Measured properties

formula	unit-cell volume (experimental)
ScSi7Ir3 (R-3c, hexagonal axes, Z = 6, diffraction)	970.1 Å³, or 14.70 Å³ per atom
FeCu2SnS4 (I-42m, 16 atoms per cell, diffraction)	318.5 Å³, or 19.91 Å³ per atom
Ce2Ni2Zn (Immm, Z = 2, single crystal, single-crystal diffraction)	196.2 Å³, or 19.62 Å³ per atom
LaRh3B (Pm-3m, Z = 1, powder)	76.82 Å³, or 15.36 Å³ per atom
Sr3ScNiO6 (R-3c, hexagonal axes, Z = 6, powder XRD)	877.1 Å³, or 13.29 Å³ per atom
DyPbAu (F-43m, Z = 4, diffraction)	304.5 Å³, or 25.38 Å³ per atom
Cs2V5O13 (tetragonal, I4mm, 40 atoms per cell, X-ray diffraction)	707.3 Å³, or 17.68 Å³ per atom
ZrPd2In (Fm-3m, Z = 4, polycrystal, powder X-ray diffraction)	281.4 Å³, or 17.59 Å³ per atom
Pb2ScSbO6 (double perovskite, Fm-3m, 40 atoms per cell)	532.4 Å³, or 13.31 Å³ per atom
Tl3Co(NO2)6 (Fm-3, Z = 4)	1232 Å³, or 14.00 Å³ per atom
CuSn (NiAs type, P63/mmc, Z = 2)	77.24 Å³, or 19.31 Å³ per atom
NbSiRh (Pnma, 12 atoms per cell, diffraction)	173.8 Å³, or 14.48 Å³ per atom
ErFe4Al8 (ThMn12 type, I4/mmm, 26 atoms per cell, X-ray diffraction)	384.1 Å³, or 14.77 Å³ per atom
PuNi2 (MgCu2 type, Fd-3m, 24 atoms per cell)	364 Å³, or 15.17 Å³ per atom
Cd2Os2O7 (pyrochlore, Fd-3m, 88 atoms per cell, single crystal, 295 K, single-crystal X-ray diffraction)	1050 Å³, or 11.94 Å³ per atom
NdSI (SmSI type, R-3m, hexagonal axes, Z = 6)	599.2 Å³, or 33.29 Å³ per atom
CaRh6As4 (P-6m2, 11 atoms per cell, diffraction)	168.6 Å³, or 15.33 Å³ per atom
NbFe2 (hexagonal, P63/mmc, Z = 4)	159.5 Å³, or 13.29 Å³ per atom
(PNCl2)4 (E1_4 type, P42/n, Z = 2)	697.9 Å³, or 21.81 Å³ per atom
EuPtAs (I41md, Z = 4)	266.2 Å³, or 22.18 Å³ per atom
Ca2Ge3Pt (P6/mmm, Z = 2, diffraction)	261 Å³, or 21.75 Å³ per atom
Sc (P63/mmc, 2 atoms per cell, diffraction)	49.63 Å³, or 24.81 Å³ per atom
PbFBr (PbFCl type, P4/nmm, Z = 2)	132.6 Å³, or 22.10 Å³ per atom
BaBPO5 (P3221, 24 atoms per cell, diffraction)	306.5 Å³, or 12.77 Å³ per atom